Calculated properties

formula	symmetry	system	method	remark	calculated band gap Eg [eV]	measured
tetragonal BaO₃Pb	I4/mcm	(100) plane strained biaxially by -2%	optB88-vdW	doubtful: the gap is so narrow that the bands may be crossed or inverted	0.12	-
tetragonal Ga₂MgN₄Sn	I4̄	-	hybrid DFT (HSE06)	-	2.39	-
BaMn2Ru4O11	C2/c	-	hybrid DFT (HSE06)	-	0.42	-
orthorhombic CoIn₂	Fddd	-	MS0	-	0.00	-
alpha-W	-	ε_[110] = +1.5%, uniaxial	hybrid DFT (HSE06)	-	0.00	unstrained W (Im-3m): band gap = 0 eV (a metal, no gap)
rhombohedral Cr₂Se₃	-	-	hybrid DFT (HSE06)	-	0.00	-
cubic AcO₆OsRb₂	Fm3̄m	-	hybrid DFT (HSE06)	-	0.89	-
tetragonal F₈LaNa₂Y	I4̄m2	-	hybrid DFT (HSE06)	-	9.12	-
rhombohedral CCe₂S	R3̄m	-	hybrid DFT (HSE06)	-	0.09	-
hexagonal ScSe	P6₃mc	-	DFT (r2SCAN)	-	0.00	-
monoclinic MgO₇Si₂Sr₂	P2₁/c	-	hybrid DFT (HSE06)	-	6.32	MgO7Si2Sr2 (P-421m): optical gap = 7.29 eV (powder, 10 K, host exciton peak in synchrotron VUV excitation spectrum)
monoclinic ordered In₀.₄Ga₀.₆As	Cm	-	hybrid DFT (HSE06)	-	0.83	In0.4Ga0.6As (alloy, F-43m): band gap = 0.9 eV (polycrystal, direct, n-type, extrapolated to 0 K, optical absorption)
monoclinic CsO₈PrW₂	C2/c	-	hybrid DFT (HSE06)	4f levels left out	5.24	-
monoclinic La₆PS₅	C2/m	(010) face, 18.6 Å thick	hybrid DFT (HSE06)	-	0.00	-
triclinic CsH₂InO₈P₂	P1̄	-	hybrid DFT (HSE06)	-	6.08	-
IrCu3	Pmmm	on the lattice of IrRh3	hybrid DFT (HSE06)	-	0.00	-
monoclinic HgMoO₄	C2/c	-	hybrid DFT (HSE06)	-	3.57	-
Co7Ir	P4/mmm	-	hybrid DFT (HSE06)	doubtful: the cell isn't fully relaxed	0.00	-
rhombohedral Ga₅N₂Sb₃	R3m	-	AM05	-	0.00	-
Ca2Cd3Se4Te	Cm	+0.75% uniaxial strain along [100]	hybrid DFT (HSE06)	-	1.36	-
CaLaIrO6	P-31c	-	hybrid DFT (HSE06)	-	0.33	-
tetragonal CaCl₂CsH	P4/mmm	-	hybrid DFT (HSE06)	-	4.68	-
orthorhombic S₂Si	-	-	r²SCAN+rVV10	-	3.11	-
orthorhombic BiNbO₄	Cmc2₁	-	DFT-PBEsol	-	2.31	BiNbO4 (phase not stated): band gap = 3.5 eV
Ba4N2HI	R-3m	+2.25% uniaxial strain along [0001], other dimensions held	r²SCANh	-	2.03	-
tetragonal Li₃NbO₄	I4/mmm	under 1.5 GPa	TASK	-	2.07	-
tetragonal BiCoO₆SrTi	P4mm	-	hybrid DFT (HSE06)	-	3.22	-
La6Al2SiS14	P3	-	hybrid DFT (HSE06)	-	2.93	-
orthorhombic FeRuSi₄	Pmma	superlattice period 2 + 2	DFT-PBEsol	-	0.00	-
monoclinic RbCa₂Mo₂O₈(OH)·H₂O	Cc	-	hybrid DFT (HSE06)	-	5.98	-
Mo2Si2O7	C2/m	-	r²SCANh	-	3.26	-
monoclinic FeGa₂O₁₂P₃	C2	-	hybrid DFT (HSE06)	-	4.52	-